MGGAC gives rhombohedral NbWB₄ (niobium tungsten boride) (R3m, rhombohedral) (1/1 superlattice) a D(E) averaged from about 0.4 eV below to about 0.4 eV above EF of 0.230 states/eV per atom. DFT-PBEsol gives orthorhombic MnCo intermetallic (Cmcm, orthorhombic) a D(E) averaged from about 0.4 eV below to about 0.4 eV above EF of 1.222 states/eV per atom. r2SCAN-L predicts that orthorhombic LaMn₂Ge₂N (Cmmm, orthorhombic) has a D(E) averaged from about 0.4 eV below to about 0.4 eV above EF of 0.549 states/eV per atom and a maximum local spin moment of 2.589 μB. DFT-PBEsol predicts that tetragonal Mg₄Mn₄Si₃Ge (I4mm, tetragonal) (+1% uniaxial deformation along [110]) (remark: not the ground state) has a D(E) averaged from about 0.4 eV below to about 0.4 eV above EF of 0.550 states/eV per atom, a spin polarization P close to the Fermi level of -11.10 %, a maximum local spin moment of 1.803 μB, a total energy per atom referenced to zero strain of 0.497 meV atom⁻¹ and an applied uniaxial stress (σ > 0 for tension) of 1.067 GPa. DFT-r2SCAN gives Sc3Sb2Te (P63/mmc) a D(E) averaged from about 0.4 eV below to about 0.4 eV above EF of 0.405 states/eV per atom. DFT (LDA) predicts that a tin-for-silicon substitution (site 4 of 5) in monoclinic Ge₂Si₅C (Cm, monoclinic) (substituted fraction x = 1/30) has a D(E) averaged from about 0.4 eV below to about 0.4 eV above EF of 0.082 states/eV per atom. r2SCAN+SOC predicts that P substituting for Se in In3Se4 (P-43m) (1 in 16) has a D(E) averaged from about 0.4 eV below to about 0.4 eV above EF of 0.282 states/eV per atom. r2SCAN-L gives tetragonal YbRu₂Si₂ (ytterbium ruthenium silicide) (I4/mmm, tetragonal) a D(E) averaged from about 0.4 eV below to about 0.4 eV above EF of 0.349 states/eV per atom. WC gives monoclinic Nb₆AsPS₁₂ (Pm, monoclinic) a D(E) averaged from about 0.4 eV below to about 0.4 eV above EF of 0.457 states/eV per atom. DFT-PBEsol predicts that hexagonal Fe₃Si (iron silicide) (P6₃/mmc, hexagonal) has a D(E) averaged from about 0.4 eV below to about 0.4 eV above EF of 1.137 states/eV per atom, a spin polarization P close to the Fermi level of -14.49 % and a maximum local spin moment of 1.520 μB. Experiment gives Fe3Si (Fm-3m) an ordered moment of 2.4 μB (for Fe). vdW-DF2 predicts that monoclinic Fe₉PtPdNi intermetallic (Pm, monoclinic) has a D(E) averaged from about 0.4 eV below to about 0.4 eV above EF of 1.561 states/eV per atom, a spin polarization P close to the Fermi level of 0.86 % and a maximum local spin moment of 2.351 μB. DFT-HSE06 predicts that L12 VPd₃ has a D(E) averaged from about 0.4 eV below to about 0.4 eV above EF of 0.470 states/eV per atom, a spin polarization P close to the Fermi level of 17.58 % and a maximum local spin moment of 2.082 μB.